DFT results

1. TlSiS3 [P-31m, No. 162], biaxial ε_∥ = +1.5%, (0001) plane: PET-OMAD-S+D3(BJ) (machine-learned potential) (remark: without LO-TO splitting) ω_max(Γ) 533 cm-1
2. Rb2AlF6 [P-3m1, No. 164], cell parameters taken from K2AlF6: WC (remark: without LO-TO splitting) ω_max(Γ) 589 cm-1
3. SnGeO2 [P4mm, No. 99], biaxial ε_∥ = -3%, (001) plane: rVV10 (remark: without LO-TO splitting) ω_max(Γ) 495 cm-1
4. YTa7O19 [P-6c2]: DFT (r2SCAN) (remark: without LO-TO splitting) ω_max(Γ) 991 cm-1
5. Ba3LaMn2O8 [Amm2]: r²SCAN+U (remark: has imaginary modes; without LO-TO splitting) ω_max(Γ) 516 cm-1
6. FeNi5 [P4/mmm, No. 123]: EAM (force field) (remark: without LO-TO splitting) ω_max(Γ) 448 cm-1
7. Cs2NaInH6 [Fm-3m, No. 225]: r²SCAN+D3(BJ)-ATM (remark: without LO-TO splitting) ω_max(Γ) 1358 cm-1
8. AgCrTe2 [R3m, No. 160]: r²SCAN+rVV10 (remark: without LO-TO splitting) ω_max(Γ) 237 cm-1
9. MgCu4Al [F-43m, No. 216], cell parameters taken from MgCu4In: DFT (r2SCAN) (remark: without LO-TO splitting) ω_max(Γ) 307 cm-1
10. layered perovskite Sr2RuO4 [I4/mmm, No. 139]: DFT (r2SCAN) (remark: has imaginary modes; without LO-TO splitting) ω_max(Γ) 631 cm-1; vs expt.: highest zone-centre phonon 695.5 cm⁻¹ (K2NiF4-type tetragonal, single crystal, 15 K, inelastic neutron scattering)
11. ScGa6AlN8 [P-42m, No. 111]: PET-OMAD-S (machine-learned potential) (remark: without LO-TO splitting) ω_max(Γ) 732 cm-1
12. ZnBi2O6 [P-31m]: MACE-MPA-0 (machine-learned potential) (remark: without LO-TO splitting) ω_max(Γ) 531 cm-1
13. Cd3GeN [Pm-3m, No. 221]: PET-OMat-S (machine-learned potential) (remark: without LO-TO splitting) ω_max(Γ) 342 cm-1
14. Ti2VSi3 [Amm2, No. 38]: PET-OMat-S (machine-learned potential) (remark: without LO-TO splitting) ω_max(Γ) 391 cm-1
15. CoB [Pnma, No. 62]: PET-OMat-S (machine-learned potential) (remark: without LO-TO splitting) ω_max(Γ) 696 cm-1
16. Cd4SSe2Te [R3m, No. 160]: PET-OMat-S (machine-learned potential) (remark: without LO-TO splitting) ω_max(Γ) 253 cm-1